DFT results

We ran r²SCAN+U on tetragonal GeV3O9 [P4/ncc, No. 130] and found that its largest atomic moment is 0.67 μB, its magnetisation is 0.00 T and its lead of parallel spins over the best other order is -2 meV per magnetic atom.

When trigonal AlGaN2 [P3m1, No. 156] is calculated with AM05 (remark: doubtful: it includes the strain energy of another functional's geometry), the energy relative to the P-3m1 order is 3.162 meV/atom.

When a Pb-for-Zn substitution (site 1 of 2) in beta-ZnP2 [P21/c, No. 14] (1 in every 16 substituted) is calculated with r2SCAN meta-GGA, the calculated widest gap near the Fermi level is 0.415 eV and the calculated gap between filled and empty levels is 0.394 eV. Experimentally, undoped ZnP2 (P21/c) has a band gap of 1.6 eV (a direct gap, at an unstated temperature, from exciton absorption spectra).

When a Sr-on-Mg antisite defect in orthorhombic Sr2MgBiSb [Cmc21, No. 36] (at the chemical potential limit most favorable to the defect) is calculated with r²SCAN+rVV10 with HSE06 band edges, the formation energy with Fermi level at valence band top (charge 0) is 0.83 eV.

We ran r2SCAN meta-GGA on monoclinic V3Sb2 [C2/m, No. 12] and found that its states at Fermi level with spin-orbit coupling is 0.47 per eV per atom.

We ran HSE06+D3 on monoclinic SiH3F [P21/c, No. 14] and found that its volume is 13.6 Å³/atom.

When orthorhombic WAlB [Cmcm, No. 63] is calculated with HSE06 + SOC, the undoped conductivity over relaxation time (c, 300 K) is 210 ×10¹⁸ per Ω m s, the undoped conductivity over relaxation time (c, 600 K) is 210 ×10¹⁸ per Ω m s and the undoped conductivity over relaxation time (c, 900 K) is 210 ×10¹⁸ per Ω m s.

When hexagonal Ta2Zn3Ge [P63/mmc, No. 194] is calculated with r2SCAN meta-GGA, the interband ε2 (3 eV) is 15 and the interband ε2 (5 eV) is 13.

We ran SevenNet-0 (machine-learned potential) on rhombohedral Ge4Si3 [R3m, No. 160] and found that its energy of formation is -0.01 eV/atom.

When CsKIn2Cl6 [R3] is calculated with DFT (PBEsol), the elastic constant C33 is 21.36 GPa, the elastic constant C44 is 6.72 GPa, the highest zone-centre vibration of the computed cell is 248.4 cm⁻¹, the Poisson's ratio (Hill average) is 0.370, the longitudinal speed of sound in a polycrystal is 2.829 km/s and the transverse speed of sound in a polycrystal is 1.284 km/s.

We ran r²SCAN+rVV10 on monoclinic MnZrSe3 [P21/m, No. 11] (300 K) and found that its median speed (heat carriers along the best direction) is 1.4 km/s and its median lifetime (heat carriers along the best direction) is 3.9 ps.

When tetragonal Cr4Al3 [I4/mmm, No. 139] ((001) plane strained biaxially by -0.8%) is calculated with MACE-MPA-0 (machine-learned potential), the volume is 12.9 Å³/atom.

We ran HSE06 hybrid DFT on a Si-for-Al substitution in aluminum-nitrogen glass (50 at.% Al and 50 at.% N) (site-averaged) (remark: this method failed its lab check in oxides; a learned potential made the glass; only 2 of 6 sites gave a value) and found that its effective correlation energy U (charge 0) is -1.03 eV.

We ran r²SCAN shifted to the HSE06 gap on monoclinic La3Ga4AmO12 [Pm, No. 6] and found that its onset of direct absorption at 1 per μm is 3.59 eV, its calculated onset above band gap is 0.26 eV, its onset of direct absorption at 10 per μm is 3.63 eV, its direct absorption at 589 nm is 0.00 per μm and its efficiency of an ideal solar cell 0.5 μm thick by direct absorption is 0.7 %.

When an atomically thin sheet of trigonal BiSeBr [P3m1, No. 156] (4L) is calculated with r²SCAN+D3(BJ) (remark: doubtful), the surface ionization energy is 5.20 eV.

We ran r²SCAN+rVV10 on monoclinic Rb2RuBr4Cl2 [C2/m, No. 12] and found that its distance to the next valence band of its spin is 0.46 eV.